PET-OMAD-S (machine-learned potential) predicts that Pd2PtAl (space group P4/mmm) has a min. optical phonon freq. at Γ (imag. as negative) of 100.2 1/cm, an average linear thermal expansion coefficient at 300 K of 10.36 ppm/°C, a Grüneisen parameter at 300 K of 2.241, an isobaric heat capacity at 300 K of 95.08 J/(mol K) and a 298.15 K entropy of 134.20 J/(mol K). r2SCAN meta-GGA predicts that tetragonal NiIr2InB (space group P4/mmm) has an energy above the convex hull of 56 meV/atom, an atomisation energy per atom of 5.70 eV atom⁻¹, a DOS at the Fermi level of 0.25 per eV per atom, an unrenormalised electronic heat capacity coefficient of 3.00 mJ/(mol K²), a density ρ of 14.08 g/cm3 and a ΔH_f (incl. SOC) of -0.186 eV atom⁻¹. r2SCAN meta-GGA predicts that CaZn2Sn2 (space group P4/nmm) has an energy above the convex hull of 60 meV/atom, an atomisation energy per atom of 2.62 eV atom⁻¹, a DOS at the Fermi level of 0.20 per eV per atom, an unrenormalised electronic heat capacity coefficient of 2.30 mJ/(mol K²), a density ρ of 5.81 g/cm3 and a ΔH_f (incl. SOC) of -0.310 eV atom⁻¹. r2SCAN meta-GGA gives Au5Sn with Fe on 4 of 20 Au sites and Zn on 2 of 4 Sn sites (remark: it fails the test of stability) a relative formation volume ΔV_f/V_elements of -1.00 %, a formation energy relative to the pure elements of 0.0176 eV/atom and a ΔE vs. competing phases of 0.099 eV/atom. PET-OMAD-S (machine-learned potential) gives tetragonal Ir2GaAl (space group P4/mmm) a min. optical phonon freq. at Γ (imag. as negative) of 92.54 1/cm, an average linear thermal expansion coefficient at 300 K of 9.516 ppm/°C, a Grüneisen parameter at 300 K of 2.269, an isobaric heat capacity at 300 K of 94.20 J/(mol K) and a 298.15 K entropy of 126.68 J/(mol K). r2SCAN meta-GGA predicts that Fe5CoAl6 (space group P2/m) has an energy above the convex hull of 48 meV/atom, an atomisation energy per atom of 4.38 eV atom⁻¹, a DOS at the Fermi level of 0.48 per eV per atom, an unrenormalised electronic heat capacity coefficient of 13.6 mJ/(mol K²) and a density ρ of 5.61 g/cm3. r2SCAN meta-GGA gives tetragonal BaMg8Ag4 (space group I4/mmm) an energy above the convex hull of 37 meV/atom, an atomisation energy per atom of 2.23 eV atom⁻¹, a DOS at the Fermi level of 0.54 per eV per atom, an unrenormalised electronic heat capacity coefficient of 16.5 mJ/(mol K²) and a density ρ of 4.41 g/cm3. r2SCAN meta-GGA gives orthorhombic NaP (space group P212121) a S_vib at 50 K of 6.2 J/(mol K), a S_vib at 100 K of 20.2 J/(mol K), a S_vib at 200 K of 44.8 J/(mol K), a S_vib at 298 K of 62.2 J/(mol K), a S_vib at 600 K of 95.6 J/(mol K) and a S_vib at 1000 K of 120.6 J/(mol K). r²SCAN+U gives MnCr2O4 (space group Fd-3m) a heat capacity at constant volume (50 K) of 9.8 J/(mol K), a heat capacity at constant volume (100 K) of 37.8 J/(mol K), a heat capacity at constant volume (200 K) of 94.5 J/(mol K), a heat capacity at constant volume (298 K) of 127.4 J/(mol K), a heat capacity at constant volume (600 K) of 160.3 J/(mol K) and a heat capacity at constant volume (1000 K) of 169.4 J/(mol K). r2SCAN meta-GGA gives antiperovskite Mn3SnN a S_vib at 50 K of 10.0 J/(mol K), a S_vib at 100 K of 42.0 J/(mol K), a S_vib at 200 K of 100.0 J/(mol K), a S_vib at 298 K of 142.0 J/(mol K), a S_vib at 600 K of 224.0 J/(mol K) and a S_vib at 1000 K of 286.0 J/(mol K). PET-OMAD-S (machine-learned potential) predicts that CaCrO4 (space group I41/amd) (at 2.5 GPa) has a min. optical phonon freq. at Γ (imag. as negative) of 19.60 1/cm, an average linear thermal expansion coefficient at 300 K of 4.957 ppm/°C, a Grüneisen parameter at 300 K of 0.566, an isobaric heat capacity at 300 K of 110.10 J/(mol K) and a 298.15 K entropy of 119.70 J/(mol K). Measurements on CaCrO4 (I41/amd) at ambient pressure find a linear thermal expansion coefficient of 20.6 10⁻⁶/K (powder, along c, 298 to 848 K, variable-temperature X-ray diffraction) and a standard entropy of 134 J/(mol K) (298.15 K). r2SCAN meta-GGA gives tetragonal Y2NbFeSi2 (space group P-4m2) an energy above the convex hull of 76 meV/atom, an atomisation energy per atom of 5.38 eV atom⁻¹, a DOS at the Fermi level of 0.60 per eV per atom, an unrenormalised electronic heat capacity coefficient of 8.52 mJ/(mol K²) and a density ρ of 5.38 g/cm3. PBEsol+DMFT predicts that the (11-20) surface of Y2Ni2Te (space group P-6m2) (4.0 Å film) has a γ of 8.505 mJ/(mol K²). PET-OMat, harmonic, at constant volume, on a structure that the potential relaxed and DFT didn't predicts that orthorhombic FeCrTe5 (space group Pnnm) has a harmonic phonon heat capacity at 298 K calculated with a machine-learned potential of 166.6 J/(mol K). PBEsol+DMFT predicts that cubic BaSrNi2O6 (space group Fm-3m) has a γ of 5.35 mJ/(mol K²). PBEsol+DMFT predicts that tetragonal Ti3WAl2 (space group P4/mmm) has a γ of 10.314 mJ/(mol K²). r2SCAN meta-GGA predicts that brannerite CdV2O6 has a heat capacity at constant volume (50 K) of 26.1 J/(mol K), a heat capacity at constant volume (100 K) of 70.2 J/(mol K), a heat capacity at constant volume (200 K) of 131.4 J/(mol K), a heat capacity at constant volume (298 K) of 165.6 J/(mol K), a heat capacity at constant volume (600 K) of 204.3 J/(mol K) and a heat capacity at constant volume (1000 K) of 216.9 J/(mol K). r2SCAN meta-GGA gives rhombohedral Ca2Rh3Ge (space group R-3m) an energy above the convex hull of 0.0 meV/atom, an atomisation energy per atom of 4.74 eV atom⁻¹, a DOS at the Fermi level of 0.48 per eV per atom, an unrenormalised electronic heat capacity coefficient of 6.84 mJ/(mol K²) and a density ρ of 7.27 g/cm3. r2SCAN meta-GGA predicts that tetragonal MnRh2Zn (space group P4/mmm) has an energy above the convex hull of 6 meV/atom, an atomisation energy per atom of 4.35 eV atom⁻¹, a DOS at the Fermi level of 0.64 per eV per atom, an unrenormalised electronic heat capacity coefficient of 6.08 mJ/(mol K²) and a density ρ of 10 g/cm3. r2SCAN meta-GGA predicts that hexagonal HfZrN2 (space group P63/mmc) has a S_vib at 50 K of 3.6 J/(mol K), a S_vib at 100 K of 17.6 J/(mol K), a S_vib at 200 K of 48.8 J/(mol K), a S_vib at 298 K of 76.0 J/(mol K), a S_vib at 600 K of 136.4 J/(mol K) and a S_vib at 1000 K of 184.8 J/(mol K). PBEsol+DMFT at 600 K with a fixed double counting, paramagnetic gives kotulskite (PdTe) (space group P63/mmc) (double counting: fixed, bands: pbesol, kelvin: 600) an energy gap from paramagnetic DMFT of 0.0 eV, an effective mass enhancement from dynamical mean-field theory of 1.00, a linear specific-heat coefficient γ (DMFT, per f.u.) of 2.7 mJ/(mol K²), a largest long-lived local moment of the paramagnet along a single axis from dynamical mean-field theory of 0.00 μ_B and a maximum DMFT instantaneous local moment √⟨m_z²⟩ of 0.75 μ_B. When PdTe (P63/mmc) is measured, the band gap is 0 eV (a metal, no gap) and the Sommerfeld coefficient is 6.3 mJ/(mol K²) (below 10 K, from the heat capacity, on a polycrystal). r2SCAN meta-GGA predicts that orthorhombic La8RhAl2 (space group Immm) has an energy above the convex hull of 50 meV/atom, an atomisation energy per atom of 4.32 eV atom⁻¹, a DOS at the Fermi level of 0.98 per eV per atom, an unrenormalised electronic heat capacity coefficient of 25.4 mJ/(mol K²) and a density ρ of 6.38 g/cm3. r²SCAN+rVV10 predicts that orthorhombic Ba2MnTe3 (space group Pnma) has a volume V at T = 300 K of 36.83 Å³/atom, a density at 300 K of 5.35 g/cm3, a bulk modulus K_0 in the static approximation of 33 GPa, a B(0 K) of 33 GPa, a B(300 K) of 32 GPa and a heat capacity C_p at 300 K of 149.4 J/(mol K). In the lab, it shows a volume of 36.36 Å³/atom (diffraction). r²SCAN+rVV10, harmonic gives monoclinic BNSe (space group P21) an ω_upper/ω_lower of the lowest phonon gap (r2SCAN, 1 if none) of 1.01, a r2SCAN-calculated energy of zero-point motion of 112.2 meV/atom and a S_vib(298 K, r2SCAN) of 57.0 J/(mol K).